DFT results

| formula | space group | experimental value | method | result |
|---|---|---|---|---|
| La3MnGaSe7 | P63 | - | r2SCAN+rVV10 | constant-volume heat capacity (Cv, 50 K) 120 J/(mol K); constant-volume heat capacity (Cv, 100 K) 221 J/(mol K); constant-volume heat capacity (Cv, 200 K) 275 J/(mol K); constant-volume heat capacity (Cv, 298 K) 288 J/(mol K); constant-volume heat capacity (Cv, 600 K) 296 J/(mol K); constant-volume heat capacity (Cv, 1000 K) 299 J/(mol K) |
| La₃Si₂O | C2/c | - | r2SCAN | ΔE_hull 84 meV atom⁻¹; crystal binding energy relative to isolated atoms 5.50 eV atom⁻¹; DOS(EF) 0.55 per eV per atom; unrenormalized Sommerfeld coefficient γ0 7.74 mJ/(mol K²); ρ_calc 5.35 g cm⁻³ |
| Zr3Cu3Al2 | P63/mcm | - | r2SCAN | ΔE_hull 92 meV atom⁻¹; crystal binding energy relative to isolated atoms 4.80 eV atom⁻¹; DOS(EF) 0.72 per eV per atom; unrenormalized Sommerfeld coefficient γ0 13.60 mJ/(mol K²); ρ_calc 6.45 g cm⁻³ |
| HfZrMo2S4Se4 | C2/m | - | PBEsol+DMFT | Sommerfeld constant 8.05 mJ/(mol K²) |
| hexagonal RbZnF3 | P63/mmc | - | r2SCAN | constant-volume heat capacity (Cv, 50 K) 30.0 J/(mol K); constant-volume heat capacity (Cv, 100 K) 68.0 J/(mol K); constant-volume heat capacity (Cv, 200 K) 101.5 J/(mol K); constant-volume heat capacity (Cv, 298 K) 113.0 J/(mol K); constant-volume heat capacity (Cv, 600 K) 121.5 J/(mol K); constant-volume heat capacity (Cv, 1000 K) 123.5 J/(mol K) |
| Ba₂AgAu₃Ga₄ | P4̄m2 | - | r2SCAN | ΔE_hull 19 meV atom⁻¹; crystal binding energy relative to isolated atoms 3.41 eV atom⁻¹; DOS(EF) 0.56 per eV per atom; unrenormalized Sommerfeld coefficient γ0 13.1 mJ/(mol K²); ρ_calc 9.08 g cm⁻³; spin-orbit-corrected formation energy per atom -0.571 eV atom⁻¹ |
| Sm₄O₄Se₃ | Amm2 | - | r2SCAN | constant-volume heat capacity (Cv, 50 K) 69 J/(mol K); constant-volume heat capacity (Cv, 100 K) 141 J/(mol K); constant-volume heat capacity (Cv, 200 K) 211 J/(mol K); constant-volume heat capacity (Cv, 298 K) 240 J/(mol K); constant-volume heat capacity (Cv, 600 K) 265 J/(mol K); constant-volume heat capacity (Cv, 1000 K) 271 J/(mol K) |
| Y3RuIn3Ge2 | P-62m | - | r2SCAN | ΔE_hull 0.0 meV atom⁻¹; crystal binding energy relative to isolated atoms 4.47 eV atom⁻¹; DOS(EF) 0.28 per eV per atom; unrenormalized Sommerfeld coefficient γ0 5.85 mJ/(mol K²); ρ_calc 7.15 g cm⁻³ |
| ScZr₂Sb | Cmcm | - | r2SCAN | ΔE_hull 0.0 meV atom⁻¹; crystal binding energy relative to isolated atoms 5.12 eV atom⁻¹; DOS(EF) 0.89 per eV per atom; unrenormalized Sommerfeld coefficient γ0 8.40 mJ/(mol K²); ρ_calc 6.17 g cm⁻³; spin-orbit-corrected formation energy per atom -0.631 eV atom⁻¹ |
| dimolybdenum carbide (Mo₂C) | P3̄1m | Mo2C (alpha-Mo2C, orthorhombic, Pbcn): Sommerfeld coefficient = 6.81 mJ/(mol K²) (polycrystal, nominal composition Mo0.65C0.35, calorimetry) | PBEsol+DMFT | Sommerfeld constant 5.439 mJ/(mol K²) |
| H-LaBO3 | P21/m | - | r2SCAN | 50 K vibrational entropy 7.5 J/(mol K); 100 K vibrational entropy 27.5 J/(mol K); 200 K vibrational entropy 66.0 J/(mol K); 298 K vibrational entropy 96.5 J/(mol K); 600 K vibrational entropy 163.5 J/(mol K); 1000 K vibrational entropy 221.0 J/(mol K) |
| Ba₂SrSb₂ | P4/mbm | - | r2SCAN+rVV10 | ΔE_hull 98 meV atom⁻¹; crystal binding energy relative to isolated atoms 3.58 eV atom⁻¹; DOS(EF) 0.08 per eV per atom; unrenormalized Sommerfeld coefficient γ0 0.90 mJ/(mol K²); ρ_calc 5.05 g cm⁻³; spin-orbit-corrected formation energy per atom -1.192 eV atom⁻¹ |
| TiWGe₂Si₂ | C2 | - | PBEsol+DMFT | Sommerfeld constant 4.830 mJ/(mol K²) |
| SnPtNi₆ | P4/mmm | - | PBEsol+DMFT | Sommerfeld constant 47.376 mJ/(mol K²) |
| Cu2Sb-type dimanganese antimonide (Mn2Sb) | - | density = 7 g/cm³, formation enthalpy = -7.8 kcal/mol (298 K) | r2SCAN | ΔE_hull 0.0 meV atom⁻¹; crystal binding energy relative to isolated atoms 3.17 eV atom⁻¹; DOS(EF) 0.53 per eV per atom; unrenormalized Sommerfeld coefficient γ0 3.75 mJ/(mol K²); ρ_calc 6.80 g cm⁻³; spin-orbit-corrected formation energy per atom -0.168 eV atom⁻¹ |
| magnesium sulfate (MgSO₄) | I4₁/amd | MgSO4 (Cmcm): linear thermal expansion coefficient = 12.5 10⁻⁶/K (300 K, neutron powder diffraction), linear thermal expansion coefficient = 24.3 10⁻⁶/K (along c, 300 K, neutron powder diffraction); MgSO4 (phase not stated): heat capacity = 23 cal/(mol K) (298 K) | r2SCAN | lowest ω_opt(Γ) (< 0 if imaginary) 109.5 cm^-1; directionally averaged linear coefficient of thermal expansion (CTE) at room temperature 14.24 ppm/°C; linear thermal expansivity normal to the c-axis at room temperature 18.63 ppm/°C; CTE ∥ c at room temperature 5.451 ppm/°C; average Grüneisen parameter at room temperature 1.554; Cp (300 K) 98.34 J/(mol K) |